Simulation summary

With GGA-PBEsol, we obtain for alpha-alane (AlH3) (under 15 GPa pressure) a calculated energy gap of 2.53 eV. When AlH3 (R-3c) at ambient pressure is measured, the optical gap is 3.72 eV (powder, UV-vis diffuse reflectance absorption edge).